Computed values

| Compound | Space group | Case | observed | Functional | Remark | Result |
|---|---|---|---|---|---|---|
| cubic BiAuPd₂ | Fm-3m | (110)-oriented surface, top layer BiAuPd2, then BiAuPd2 | - | r²SCAN | - | scalar surface stress ½ Tr f (positive if tensile) 2.2 N/m |
| Cmcm ZrSi (001)/R-3m BaGeF₆ (01-12) interface | - | - | - | r²SCAN+rVV10 with HSE06 band edges | this method failed a lab check: a barrier's change between two metals on one substrate | electron Schottky barrier 1.26 eV; hole Schottky barrier 7.29 eV |
| a-La₂O₃ | - | substitutional cerium on the lanthanum site | - | HSE06 | this method missed its lab check; a learned potential made the glass | standard deviation over sites of the vertical charge transition level above the VBM, charge +1 to 0 0.09 eV; standard deviation over sites of the vertical charge transition level above the VBM, charge 0 to +1 0.20 eV |
| Mn4Ni5 | I4/mmm | - | - | PBEsol+DMFT | not the ground state | maximum dynamically screened moment of a d shell in the paramagnetic state 0.990 μ_B; largest instantaneous d-shell magnetic moment 2.314 μ_B; quasiparticle mass enhancement factor m*/m_b 1.921 |
| Sr6Ge2N | P21/c | - | - | r²SCAN | - | elastic tensor component C46 0.3 GPa |
| tetragonal Ga₂Ag₆Y | P4/mmm | - | - | r²SCAN | - | computed bandgap 0.0 eV |
| monoclinic tantala (Ta₂O₅) | C2/m | +2.4% uniaxial strain along [100] | unstrained Ta2O5 (Pmmm): volume = 12.73 Å³/atom (diffraction) | r²SCAN | - | atomic volume 18 Å^3/atom |
| cubic Zn₂Ti₃O | P4₁32 | - | - | r²SCAN | - | bulk modulus B_0 150 GPa |
| Ta5GeB2 | I4/mcm | - | - | r²SCAN | - | density ρ 14.64 g/cm^3; E_compound − E_competing phases -45 meV atom⁻¹; cohesion energy 7.66 eV/atom; electronic DOS g(E_F) 0.30 per eV per atom |
| YPt2GaGe | P4/nmm | - | - | r²SCAN | - | computed bandgap 0.0 eV |
| Ca3MgP | P21/m | - | - | r²SCAN+rVV10 | - | net magnetization 0.031 T; P(E_F) -8 % |
| InGa3N4 | Cm | - | - | r²SCAN + SOC | - | σ/τ at zero doping and T = 900 K 0.0013 ×10¹⁸ per Ω m s |
| orthorhombic ordered NbAs₀.₂₅P₀.₇₅ | Pmm2 | -4.5% biaxial strain in the (001) plane, other dimensions held | - | MS-PBEl | - | near-Fermi-level density of states (DOS, window half-width ≈ 0.2 eV) 0.152 states/eV per atom; strain energy per atom 111.5 meV atom⁻¹; avg. in-plane stress (+ = tension) -26.59 GPa |
| monoclinic Bi₂Ge₂O₇ | C2/m | (010)-oriented surface, top layer Bi, then 2 O, from the bulk band edges | - | r²SCAN | - | surface electron affinity 3.2 eV |
| monoclinic Zn₂HgCd₃Te₆ | Cm | - | - | HSE06 | - | computed smallest direct gap 1.307 eV |
| trigonal IrNiAgF₆ | P-31c | - | - | r²SCAN+U | - | F 2p electron count per atom (filled states) 5.6; occupied F 2p band center relative to the valence band maximum -5.44 eV |
| hexagonal Mo₉Se₁₁ | P6₃/m | at 600 K | - | r²SCAN | metallic, and in good metals electrons carry most of the heat; the lattice part leaves out scattering by electrons, so may be too high | a-axis lattice thermal conductivity of a single 100 nm grain 0.60 W/m-K; lattice thermal conductivity κ_L of an individual 100 nm crystallite along the b axis 0.60 W/m-K; intragrain lattice thermal conductivity along c for a grain size of 100 nm 1.3 W/m-K |
| RuWO4 | Cmm2 | - | - | r²SCAN+rVV10 | - | net spin moment 0.0 Bohr magnetons per atom |
| tetragonal PbSrP | P4/nmm | at 1.5 GPa | - | PET-MAD-S 1.6 (machine-learned potential) | - | atomic volume 29 Å^3/atom |
| orthorhombic NaGe₃P₃ | Pmc2₁ | - | - | r²SCAN | - | nearest-neighbour Ge–P distance 2.32 Å; nearest-neighbour Na–P distance 2.98 Å |
| MoTiC | - | (11-20) surface slab, about 8 Å thick, with Zr for the outermost Ti | - | optB88-vdW | - | near-Fermi-level density of states (DOS, window half-width ≈ 0.2 eV) 0.765 states/eV per atom |
| SrRu4Ge6 | I-42m | - | - | r²SCAN | - | absorption cross section per unit volume of a small sphere in water from 400 to 700 nm 8.6 μm²/μm³; absorption cross section per unit volume of a small sphere in water from 700 to 1350 nm 4.8 μm²/μm³ |
| orthorhombic InSmBa₂Se₅ | Cmc2₁ | - | - | r²SCAN+rVV10 | - | ratio of bulk to shear moduli (K/G) 1.78; longitudinal sound velocity v_L 3.50 km s⁻¹; transverse sound velocity 1.98 km s⁻¹; v_m 2.20 km s⁻¹; Debye temperature (Θ_D) 211 K; minimum phonon thermal conductivity 0.43 W/m-K |
| Lu | P63/mmc | - | - | PBEsol | - | near-Fermi-level density of states (DOS, window half-width ≈ 0.2 eV) 1.640 states/eV per atom; mean Fermi velocity ⟨v_F⟩ 3.037 10⁵ m/s |